Simulation summary

formula & symmetry & method & result & measured \\
\hline
ZnCaOSe & P6₃mc & r2SCAN & largest squared electromechanical coupling factor for thickness-shear vibration 8.4 %; maximum effective transverse piezoelectric stress constant of a clamped thin film 0.76 C/m2; maximum energy harvesting figure of merit 5.7 GPa & - \\
Nb₄₈Si₁₅As(100) surface & P1 & r2SCAN & surface energy per unit area 2.50 J m⁻² & - \\
Ba₂As & I4/mmm & r2SCAN & cell volume per atom 38.0 Å^3/atom & volume 38.07 Å³/atom (diffraction) \\
Nd₄GeO₈ & Pnma & r2SCAN & electron density-of-states effective mass 0.51 m0; effective density of states for electrons at T = 300 K 9.2e+18 per cm³; energy separation to the next conduction band 0.21 eV; m_h* 2.3 m0; DOS effective mass m*_DOS (holes) 7.0 m0; valence-band effective DOS at 300 K 4.7e+20 per cm³ & - \\
CaSnN2 & Pna21 & r2SCAN & cell volume per atom 16.5 Å^3/atom & - \\
Ga₂Rh₃Mg₃B & P6̄2m & r2SCAN & average Mg Bader charge 1.61 e; average Rh Bader charge -1.04 e; average Ga Bader charge -0.74 e; average B Bader charge -0.25 e & - \\
Cr₃CoNa₃O₈ & R3̄m & r2SCAN+U & enthalpy of formation -2.03 eV atom⁻¹ & - \\
NbHgI₆ & C2/m & r2SCAN+rVV10 & average Hg Bader charge 0.45 e; average Nb Bader charge 1.68 e; average I Bader charge -0.36 e & - \\